DFT results

When OsAl2 (101) grown on Mg3P2 (110) is calculated with r²SCAN+rVV10, the separation work is 1.95 J/m², the shortest interatomic distance across the interface is 2.34 Å and the interface dipole Δ is 0.38 eV.

When VNbMoP3 (space group R3) ((0001) biaxial strain, ε∥ = +1.6%, ε⊥ = 0) is calculated with HSE06, the computed VBM–CBM gap is 0.00 eV.

When CsTlCu2O2 (space group P-4m2) is calculated with r²SCAN+U, the bulk modulus is 25 GPa.

When a P atom occupying an O site (PO) in a-Hf12.5Al25O62.5 (site-averaged) is calculated with HSE06 (remark: this method failed its lab check; a learned potential made the glass), the effective U for charge state 0 is -0.51 eV.

We ran r2SCAN on Hf2Mo3Si(11-20) (space group P6_3/mmc) and found that its specific surface energy is 2.47 J/m².

When SrRu2GeAs (space group I4mm) (+3% biaxial strain in the (001) plane, other dimensions held) is calculated with HSE06, the near-Fermi-level density of states (DOS, window half-width ≈ 0.2 eV) is 0.365 states/eV per atom, the strain energy per atom is 29.99 meV atom⁻¹ and the average in-plane normal stress (+ tensile, − compressive) is 8.022 GPa.

We ran PBEsol on Li5NBr2 (space group Immm) and found that its formation energy per atom is -1.07 eV atom⁻¹.

We ran r2SCAN on Sc3Cu2Al7 (space group R-3m) and found that its plasma energy ħω_p is 3.61 eV, its rms Fermi velocity ⟨v_F²⟩^(1/2) is 4.50 ×10⁵ m/s, its product of electrical resistivity ρ and carrier mean free path λ is 18.1 ×10⁻¹⁶ Ω m², its smallest principal plasma frequency is 3.34 eV, its maximum Drude plasma frequency is 3.74 eV and its resistivity scaling figure of merit ρλ for the best axis is 16.9 ×10⁻¹⁶ Ω m².

When Ba2ZnN2 (space group I4/mmm) is calculated with B3LYP, the high-frequency dielectric constant is 5.48, the lowest zone-centre optical mode frequency is 76 cm⁻¹ and the highest zone-centre phonon wavenumber with the longitudinal-optical (LO) correction is 736 cm⁻¹.

We ran r2SCAN on Ca2YbRuO6 (space group P2_1/c) and found that its maximum sphere-projected spin moment is 1.58 μB, its avg. spin splitting (VBM − 1 eV to VBM) is 0.024 eV, its average spin splitting in the lowest 1 eV of unoccupied states is 0.014 eV and its ΔE (lowest non-altermagnetic order minus lowest altermagnetic order) is 1.4 meV per magnetic atom.

We ran PBEsol on Ba3Al2 (space group P-3m1) and found that its lowest Γ-point phonon frequency excluding acoustic modes (imaginary reported as negative) is 49.42 cm⁻¹.

When a F atom occupying an O lattice site (FO) in ScAlCO (space group P6_3mc) is calculated with r²SCAN with HSE06 band edges (remark: further charges may be stable), the ε(+/0) − Ev is 2.15 eV and the Ec − ε(+/0) is 0.02 eV.

We ran r²SCAN+rVV10 on CdMoTeO6 (space group P-42_1m) and found that its cell volume per atom is 13.8 A^3/atom. Measurements on it find a volume of 14.07 Å³/atom (293 K, diffraction).

When BaSbAsO6 (space group P312) (calculated at 600 K) is calculated with r2SCAN, the median vg of heat-carrying phonons along the direction of lowest κ is 1.8 km/s and the median heat-carrier lifetime in the least thermally conductive direction is 6.7 ps.

We ran r2SCAN on BaPd4Bi2 (space group I4/mcm) and found that its shortest Pd–Pd distance is 2.83 Å, its Pd–Bi nearest-neighbor distance is 2.84 Å and its Ba–Pd nearest-neighbor distance is 3.36 Å.

When MgGeP2 (110)/CdTe (100) is calculated with r²SCAN+rVV10 with HSE06 band edges, the valence-band offset (MgGeP2 minus CdTe) is -0.29 eV and the conduction-band offset (MgGeP2 minus CdTe) is 0.50 eV.

When InGeSe (space group R-3m) (calculated at 600 K) is calculated with r²SCAN+rVV10, the κL,a is 7.1 W/(m·K), the lattice contribution to the b-axis thermal conductivity is 7.1 W/(m·K) and the κL,c is 0.93 W/(m·K).

When W2Ge (space group P4/nmm) is calculated with rev-vdW-DF2, the net magnetization is 0.00 Bohr magnetons per atom.

When Sr6Si2NF (space group Fm-3m) is calculated with r²SCAN + spin-orbit coupling (remark: The undoped crystal's own electrons and holes change the coefficient by 10 μV/K or more up to 10¹⁹ per cm³ at 600 K and up to 10¹⁹ at 900 K, and the second set's often at heavier doping and lower temperature too. Those values hang on the gap, and on giving electrons and holes the same relaxation time. r2SCAN usually makes a gap too narrow. HSE06 gives these bands a gap of 0.38 eV), the 300 K conductivity-to-relaxation-time ratio (undoped) is 0.042 ×10¹⁸ per Ω m s, the 600 K conductivity-to-relaxation-time ratio (undoped) is 0.74 ×10¹⁸ per Ω m s and the 900 K conductivity-to-relaxation-time ratio (undoped) is 2.4 ×10¹⁸ per Ω m s.

We ran r²SCAN+rVV10 on ZrSnSe4 (space group C2/m) (at the lattice parameters of ZrTiSe4) and found that its mean nearest-neighbour (NN) spacing is 2.665 Å and its average distance from the Sn site to its 6 nearest neighbors is 2.682 Å.

We ran r²SCAN+U+rVV10 on RbTlMoBr6 (space group P-31c) and found that its local magnetic moment on Tl is -0.23 μB, its local magnetic moment on Mo is 2.22 μB and its local magnetic moment on Br is -0.08 μB.

We ran r²SCAN+rVV10 on RuAl(110) on Sr-ended SrZrO3(101) (orthorhombic perovskite structure) (remark: this method failed a lab check: a work of adhesion's change between two substrates) and found that its ideal work of separation (W_sep) is 1.13 J/m², its min(W_sep, 2γ_metal) is 1.13 J/m² and its Young contact angle θY is 126 °.

We ran r²SCAN+rVV10 on C10H10OS (space group P-1) and found that its me* (DOS) is 4.8 m_0, its effective density of states in the conduction band at 300 K is 2.7e+20 per cm³, its splitting between the lowest and second-lowest conduction bands is 0.06 eV, its hole effective mass mh* is 15 m_0, its valence-band density-of-states effective mass is 13 m_0 and its valence-band effective DOS at 300 K is 1.2e+21 per cm³.

When ErMoB4 (space group Pbam) is calculated with r2SCAN (remark: 4f levels left out), the energy above hull (E_hull) is 0.0 meV atom⁻¹ and the ρ is 8.15 g/cm^3.

We ran HSE06 on RbBa2CrCl8 (space group P-1) and found that its computed min. direct gap is 3.46 eV.

When BaRu2Xe5F22 (space group Fmmm) is calculated with r2SCAN, the net magnetization is 0.20 Bohr magnetons per atom.

We ran PBEsol on SrZnGa (space group P6_3/mmc) and found that its ρλ product along [001] is 9.863 10⁻¹⁶ Ω m².

We ran r2SCAN on Nb3MoRu2 (space group Cmmm) and found that its unscreened Drude ħω_p is 4.57 eV, its lowest bare plasma energy over all polarisations is 3.50 eV, its lowest volume plasmon energy Ep is 10.67 eV, its opaque-surface solar absorptance α_sol is 37 %, its daylight transmittance of a 10 nm film is 9 % and its bandwidth of hyperbolic dispersion is 0.00 eV.

When ZnGa12Al7 (space group R-3) is calculated with r2SCAN, the unscreened Drude ħω_p is 6.79 eV, the lowest bare plasma energy over all polarisations is 6.43 eV, the lowest volume plasmon energy Ep is 14.22 eV, the localised surface plasmon Q factor (−ε1/ε2) for 633 nm light is 2.2, the opaque-surface solar absorptance α_sol is 10 % and the daylight transmittance of a 10 nm film is 9 %.

We ran r2SCAN on Ba3Zn3(TeO6)(PO4)2 (space group P321) and found that its B/G ratio is 2.39, its longitudinal elastic wave velocity (vl) is 5.17 km/s, its transverse wave speed cT is 2.68 km/s, its average speed of sound is 3.00 km/s, its characteristic Debye temperature Θ is 367 K and its minimal lattice thermal conductivity (k_min) is 0.99 W/(m·K).

When Ta substituting for Ti (15-fold site) in Ti5Sn3 (space group P63/mcm) (1 in 20) is calculated with LDA (remark: doubtful: it includes the strain energy of another functional's geometry), the energy of substitution is 0.82 eV.

When Ba3NdRu2O9 (space group P6_3/m) is calculated with r2SCAN (remark: 4f levels left out), the energy above hull (E_hull) is 0.0 meV atom⁻¹, the ρ is 6.55 g/cm^3 and the total magnetization excluding 4f moments is 0.00 μB per formula unit.